DFT results

fergusonite lanthanum orthoniobate, biaxial ε∥ = -2.4%, (001) plane
functional: DFT-PBEsol
remark: without LO-TO splitting
highest optical phonon frequency at Γ: 789 cm-1
experiment: LaNbO4 (C2/c): highest zone-centre phonon 803 cm⁻¹ (at room temperature, by Raman spectroscopy, on a polycrystal)

BaLa2Ti3O10 [Cmcm], holes
functional: r2SCAN + spin-orbit coupling
S at carrier concentration 1e+18 cm⁻³ and T = 600 K: 791 uV/K
S at carrier concentration 1e+19 cm⁻³ and T = 600 K: 593 uV/K
S at carrier concentration 1e+20 cm⁻³ and T = 600 K: 395 uV/K
S at carrier concentration 1e+21 cm⁻³ and T = 600 K: 202 uV/K

ScZrMnCo3 [R3m]
functional: DFT (r2SCAN)
volume: 14 A^3/atom

Ta2NiRuSn2 [I-42d, #122]
functional: DFT (r2SCAN)
optical dielectric constant: 21.3
ionic part of the relative permittivity: 9.07
real part of the refractive index: 4.62
Δn: 0.005
reflectance R (hν < Eg): 0.415
αe: 23.3 Å³ per formula unit

silicon(IV) oxide [C2/c, #15]
functional: hybrid DFT (HSE06)
theoretical band gap: 7.8 eV
experiment: SiO2 (phase not stated): band gap 9.0 eV (indirect)

MgZrRhIr [F-43m, #216]
functional: DFT (r2SCAN)
density of states at the Fermi level with spin-orbit coupling: 0.15 per eV per atom
cohesive energy Ec including the spin-orbit interaction: 5.58 eV/atom

C8H8HoNO9 [P-1]
functional: r2SCAN+rVV10
2p orbital population per C atom (occupied states): 2.4
centre of gravity of the occupied C 2p states with respect to the top of the valence band: -5.62 eV
2p orbital population per O atom (occupied states): 4.8
centre of gravity of the occupied O 2p states with respect to the top of the valence band: -3.64 eV

LiBaPu2Br8 [P2/m]
functional: r2SCAN+rVV10
magnetisation μ0M: 0.31 T
spin polarization P at the Fermi energy: 100 %

RuRh2Pt6 [C2/m]
functional: DFT (r2SCAN)
4d orbital population per Ru atom (occupied states): 7.1
occupied Ru 4d band center relative to the Fermi level: -3.01 eV
4d orbital population per Rh atom (occupied states): 8.2
occupied Rh 4d band center relative to the Fermi level: -2.81 eV
5d orbital population per Pt atom (occupied states): 8.9
occupied Pt 5d band center relative to the Fermi level: -3.77 eV

MgCoBO4 [Pnma, #62], Co on the Mg site
functional: hybrid DFT (HSE06)
ε(+1/0) − Ev: 1.31 eV
Ec − ε(+1/0): 3.09 eV
ε(0/−1) − Ev: 4.23 eV
Ec − ε(0/−1): 0.18 eV

KAs4O6I [P6/mmm, #191]
functional: r2SCAN+rVV10
single-crystal elastic constant C11: 164 GPa
single-crystal elastic constant C12: 58.7 GPa
single-crystal elastic constant C13: 12.0 GPa
single-crystal elastic constant C33: 34.6 GPa
single-crystal elastic constant C44: 5.3 GPa

RbKYb2P2 [P4mm, #99]
functional: hybrid DFT (HSE06)
theoretical band gap: 1.5 eV

TaPd2Pt4 [C2/m, #12]
functional: DFT (r2SCAN)
Im ε_inter at ħω = 3 eV: 22
Im ε_inter at ħω = 5 eV: 7.5

C3H10I3NO3Pb [C2, #5]
functional: DFT (r2SCAN)
r2SCAN band gap before spin-orbit correction: 2.52 eV

Ag3In2 [Fddd, #70]
functional: AM05
DOS within ~0.2 eV of EF: 0.297 states/eV per atom

NaCr2PaO8 [I-4m2, #119]
functional: DFT (r2SCAN)
main component Vzz of the EFG tensor at Na: 0.67 ×10²¹ V/m²
EFG asymmetry parameter η at the Na site: 0.00
absolute value of eQV_zz/h at the sodium nucleus: 1.68 MHz
position of the highest-frequency peak in the sodium NQR spectrum: 0.842 MHz

Y2CuScTe5 [Cmc21, #36]
functional: r2SCAN+rVV10
a-axis hole effective mass: 0.20 m_e
mh* along c: 0.94 m_e
mh* (∥ b): 1.1 m_e

ScTaAl4 [F-43m, #216]
functional: MS1
DOS within ~0.4 eV of EF: 0.282 states/eV per atom

La2Fe17C2 [C2/m]
functional: DFT (r2SCAN)
2p orbital population per C atom (occupied states): 3.4
occupied C 2p band center relative to the Fermi level: -4.56 eV

α-La2WO6, O interstitial, Δμ at the growth limit of lowest defect ΔHf
functional: r2SCAN with HSE06 band edges
remark: further charges may be stable
midgap formation energy: 1.43 eV

MgRhSi2 [Cmcm, #63]
functional: DFT (r2SCAN)
Im ε_inter at ħω = 0.5 eV: 24
Im ε_inter at ħω = 0.75 eV: 20
Im ε_inter at ħω = 1 eV: 14
Im ε_inter at ħω = 1.25 eV: 15
Im ε_inter at ħω = 1.5 eV: 15
Im ε_inter at ħω = 2 eV: 16

K3MnCrO8 [R3m, #160], O interstitial
functional: hybrid DFT (HSE06)
ε(+2/+1) − Ev: 0.11 eV
Ec − ε(+2/+1): 1.94 eV
ε(+1/0) − Ev: 1.13 eV
Ec − ε(+1/0): 0.92 eV

c-trizirconium tetranitride
functional: DFT (r2SCAN)
highest polar longitudinal optical phonon frequency: 635 cm-1

Tl3WO7 [Cmcm]
functional: DFT (r2SCAN)
N(EF): 0.086 per eV per atom